We ran PET-OMAD-S (machine-learned potential) on Hf2MoRu (P4/mmm) and found that its minimum optical phonon frequency ω_min at the Γ point (imaginary modes negative) is 98.50 cm^-1, its direction-averaged CLTE at 300 K is 7.981 ppm/K, its α⊥c(300 K) is 8.245 ppm/K, its linear thermal expansivity along c at 300 K is 7.454 ppm/K, its Gruneisen gamma at 300 K is 1.687 and its molar heat capacity at constant pressure and 300 K is 97.40 J/(mol K).
When V6PtSi (Pm-3) is calculated with PBEsol, the minimum optical phonon frequency ω_min at the Γ point (imaginary modes negative) is 152.6 cm^-1, the direction-averaged CLTE at 300 K is 7.472 ppm/K, the Gruneisen gamma at 300 K is 1.745, the molar heat capacity at constant pressure and 300 K is 183.92 J/(mol K) and the S(298.15 K) is 216.48 J/(mol K).
When tetragonal Mg2PtAg (P4/mmm) is calculated with PET-OMAD-S (machine-learned potential), the minimum optical phonon frequency ω_min at the Γ point (imaginary modes negative) is 81.54 cm^-1, the direction-averaged CLTE at 300 K is 17.72 ppm/K, the Gruneisen gamma at 300 K is 1.960, the molar heat capacity at constant pressure and 300 K is 96.08 J/(mol K) and the S(298.15 K) is 139.88 J/(mol K).
When Cu2InScO4 (C2/m) is calculated with PET-OMAD-S (machine-learned potential), the minimum optical phonon frequency ω_min at the Γ point (imaginary modes negative) is 98.79 cm^-1, the direction-averaged CLTE at 300 K is 1.991 ppm/K, the Gruneisen gamma at 300 K is 0.305, the molar heat capacity at constant pressure and 300 K is 160.64 J/(mol K) and the S(298.15 K) is 191.76 J/(mol K).
We ran r2SCAN on cubic Ru2GaAl (Fm-3m) and found that its minimum optical phonon frequency ω_min at the Γ point (imaginary modes negative) is 178.7 cm^-1, its direction-averaged CLTE at 300 K is 8.606 ppm/K, its Gruneisen gamma at 300 K is 2.013, its molar heat capacity at constant pressure and 300 K is 94.80 J/(mol K) and its S(298.15 K) is 114.80 J/(mol K).
We ran PET-OMAD-S (machine-learned potential) on monoclinic CdBeSe2 (Cm) and found that its minimum optical phonon frequency ω_min at the Γ point (imaginary modes negative) is 38.62 cm^-1, its direction-averaged CLTE at 300 K is 5.929 ppm/K, its Gruneisen gamma at 300 K is 0.635, its molar heat capacity at constant pressure and 300 K is 89.32 J/(mol K) and its S(298.15 K) is 131.76 J/(mol K).
We ran PET-OMAD-S (machine-learned potential) on tetragonal Al2AsSb (P-4m2) and found that its minimum optical phonon frequency ω_min at the Γ point (imaginary modes negative) is 77.62 cm^-1, its direction-averaged CLTE at 300 K is 3.837 ppm/K, its Gruneisen gamma at 300 K is 0.458, its molar heat capacity at constant pressure and 300 K is 90.16 J/(mol K) and its S(298.15 K) is 123.08 J/(mol K).
We ran PBEsol on hexagonal CdO (P63/mmc) and found that its minimum optical phonon frequency ω_min at the Γ point (imaginary modes negative) is 91.36 cm^-1, its direction-averaged CLTE at 300 K is 8.790 ppm/K, its Gruneisen gamma at 300 K is 1.302, its molar heat capacity at constant pressure and 300 K is 44.18 J/(mol K) and its S(298.15 K) is 56.92 J/(mol K). Experiment gives CdO (Fm-3m) a linear thermal expansion coefficient of 14.33 10⁻⁶/K (305 to 1005 K) and a heat capacity of 43.4 J/(mol K) (298.15 K, evaluated compilation). Experiment gives CdO (fcc, Fm-3m) a standard entropy of 54.8 J/(mol K) (298 K).
We ran PBEsol on tetragonal Ga4C2SSe (I-4) and found that its minimum optical phonon frequency ω_min at the Γ point (imaginary modes negative) is 102.5 cm^-1, its mean clamped-ion dielectric constant is 8.543, its direction-averaged CLTE at 300 K is 5.843 ppm/K, its Gruneisen gamma at 300 K is 0.906, its molar heat capacity at constant pressure and 300 K is 163.52 J/(mol K) and its S(298.15 K) is 192.24 J/(mol K).
When Ga2AlBN4 (P-42m) is calculated with PET-OMAD-S (machine-learned potential), the minimum optical phonon frequency ω_min at the Γ point (imaginary modes negative) is 190.8 cm^-1, the direction-averaged CLTE at 300 K is 3.386 ppm/K, the Gruneisen gamma at 300 K is 0.831, the molar heat capacity at constant pressure and 300 K is 124.88 J/(mol K) and the S(298.15 K) is 96.16 J/(mol K).
When orthorhombic Mg3SSe2 (Immm) is calculated with r2SCAN, the minimum optical phonon frequency ω_min at the Γ point (imaginary modes negative) is 114.0 cm^-1, the direction-averaged CLTE at 300 K is 16.54 ppm/K, the Gruneisen gamma at 300 K is 1.780, the molar heat capacity at constant pressure and 300 K is 142.86 J/(mol K) and the S(298.15 K) is 181.68 J/(mol K).
We ran PET-OMAD-S (machine-learned potential) on tetragonal MgGa2GeN4 (I-42m) and found that its minimum optical phonon frequency ω_min at the Γ point (imaginary modes negative) is 197.9 cm^-1, its direction-averaged CLTE at 300 K is 3.711 ppm/K, its Gruneisen gamma at 300 K is 0.730, its molar heat capacity at constant pressure and 300 K is 141.68 J/(mol K) and its S(298.15 K) is 127.52 J/(mol K).